First-principles data

GLLB-SC gives CaAl2Si2-type BaMg$_2$As$_2$ a calculated band gap E$_g$ of 2.29 eV.
rev-vdW-DF2 gives trigonal Zn$_2$AsPSe$_6$ (#157) a V/N of 23.5 Å³ per atom.
PET-OMat-S+D3(BJ) (machine-learned potential) predicts that rhombohedral CdCl$_2$ (cadmium chloride) (#166) (+2.4% biaxial strain parallel to (0001)) has an orientation-averaged phonon thermal conductivity at 300 K of 1.779 W/(m·K), a 300 K lattice thermal conductivity (LTC) transverse to the c axis of 2.314 W/(m·K), a c-axis phonon thermal conductivity κ$_{ph}$ at T = 300 K of 0.709 W/(m·K) and an average lattice thermal conductivity of the isotopically pure crystal at 300 K of 1.788 W/(m·K).
r2SCAN+rVV10 predicts that ZrIBr2 (Pmmn) has a formation enthalpy of -1.42 eV per atom.
r2SCAN+rVV10 predicts that NaBiP2Se6 (P21) has a V/N of 25.3 Å³ per atom.
r2SCAN+rVV10 predicts that orthorhombic SrAu$_2$ intermetallic (#74) has a V/N of 24.1 Å³ per atom. In the lab, it shows a volume of 24.15 Å³/atom (diffraction).
LDA predicts that hexagonal Ti$_2$YN (titanium yttrium nitride) (#194) (cell parameters taken from Ti$_2$InN) has a density of states N(E) averaged over approximately E$_F$ ± 0.2 eV of 1.043 states/eV per atom.
r2SCAN predicts that orthorhombic Th$_2$RuRhGe$_2$ (thorium ruthenium rhodium germanide) (#44) has a V/N of 21.5 Å³ per atom.
PET-MAD-S 1.6 (machine-learned potential) predicts that tetragonal PbTiO3 (P4mm) (at 8 GPa) has a V/N of 11.8 Å³ per atom. In the lab, PbTiO3 (P4mm) at ambient pressure shows a volume of 12.63 Å³/atom (diffraction).
r2SCAN gives BaTa2O6 (Pbam) a V/N of 13.9 Å³ per atom.
r2SCAN+rVV10 predicts that monoclinic TcO$_2$F$_3$ (#14) has a formation enthalpy of -1.92 eV per atom.
PBE gives hexagonal NbMoC$_2$ (niobium molybdenum carbide) (#194) a V/N of 10.8 Å³ per atom.
r2SCAN predicts that monoclinic BiCuW$_2$O$_8$ (bismuth copper tungsten oxide) (#15) has a formation enthalpy of -1.86 eV per atom.
r2SCAN with spin-orbit coupling gives orthorhombic In$_2$AlAsTe$_3$ (#25) a uniaxial spin fraction at the CB edge (r2SCAN) of 50 %, a r²SCAN spin-splitting energy ΔE at the CBM of 29 meV, a r2SCAN share of the spin texture along one axis near the VBM of 83 %, a VB-edge spin splitting Δ$_v$ from r2SCAN of 60 meV and a Rashba coupling strength α$_R$ at the bottom of the conduction band in r2SCAN of 0.65 eV Å.
r2SCAN predicts that Cu3PdO4 (P2/c) has a mass density of 6.71 g/cm^3, an energy above the convex hull of competing phases of 1 meV per atom and a cohesive energy of 4.13 eV per atom.
PBE+D3(BJ) gives tetragonal ordered AlSb$_{0.5}$P$_{0.5}$ (#115) a V/N of 24.4 Å³ per atom.